First-principles data

Sc2NiAlO6 (space group R3) | CHGNet 0.3.0 (machine-learned potential) | volume 10.5 Å3/atom
norbergite-type Al₃BO₆ | r²SCAN | volume 8.2 Å3/atom
antifluorite K₂O | r²SCANh | volume 21.3 Å3/atom; vs measured: volume 22.22 Å³/atom (diffraction)
WZrTe4 (space group Cmm2) | r²SCAN+rVV10 | volume 28.5 Å3/atom